First-principles data

1. Ag6SbAsS6 (R3): DFT-r2SCAN volume per atom 22 Å³/atom
2. AuTh2 (I4/mcm): DFT-r2SCAN volume per atom 28 Å³/atom [expt.: volume = 27.79 Å³/atom (diffraction)]
3. ordered CeSe0.5S0.5 (R-3m): DFT-r2SCAN volume per atom 26 Å³/atom
4. Nb2WTaC4 (Pmm2): LAK volume per atom 12 Å³/atom
5. ReNb15In16O48 (R3): r²SCAN+rVV10 volume per atom 16 Å³/atom
6. LuNaSb2O6 (R3): WC (remark: doubtful: it relaxed to a cell whose proportions differ from the given one's by over 8%) volume per atom 14 Å³/atom
7. BiCoS (Pmn21): DFT-PBEsol volume per atom 18 Å³/atom
8. GaNiS2 (R3m): DFT-r2SCAN volume per atom 18 Å³/atom
9. IrNiLa2Ge4 (Amm2): DFT-r2SCAN volume per atom 20 Å³/atom
10. SnZrPd2 (Fm-3m): BLYP volume per atom 19 Å³/atom
11. alpha-HgI2 (P42/nmc): r²SCAN+rVV10 volume per atom 40 Å³/atom [expt.: volume = 39.46 Å³/atom (diffraction)]
12. BeK2GeCl6 (R3): DFT-HSE06 volume per atom 33 Å³/atom
13. MgAu5Ag2 (I4/mmm), -0.75% biaxial strain in the (100) plane: PET-OMAD-S (machine-learned potential) volume per atom 17 Å³/atom
14. Al3LiSiAs2 (P3m1): DFT-r2SCAN volume per atom 21 Å³/atom
15. ZnPt3 (I4/mmm): r²SCAN-L volume per atom 15 Å³/atom [expt.: ZnPt3 (Pm-3m): volume = 14.75 Å³/atom (diffraction)]
16. L10 PdAg (P4/mmm): DFT-r2SCAN volume per atom 16 Å³/atom
17. chalcopyrite AgAlS2 (I-42d): SOGGA volume per atom 20 Å³/atom [expt.: volume = 20.80 Å³/atom (diffraction)]
18. cadmium antimonide (Pbca): B3LYP volume per atom 31 Å³/atom [expt.: volume = 28.46 Å³/atom (diffraction)]
19. VAl2BeO6 (Pnma): r²SCAN+U volume per atom 9 Å³/atom
20. LaNiGa5 (P4/mmm): MACE-MPA-0 (machine-learned potential) volume per atom 19 Å³/atom
21. Ni3Ba2As4 (Fmmm): DFT-r2SCAN volume per atom 23 Å³/atom
22. ZnAu2 (I4/mmm): optB88-vdW volume per atom 17 Å³/atom
23. Nb4MgC2 (P63/mmc): DFT-r2SCAN volume per atom 15 Å³/atom
24. C4H6Cl10Sn4 (P-1): HSE06+D3 volume per atom 22 Å³/atom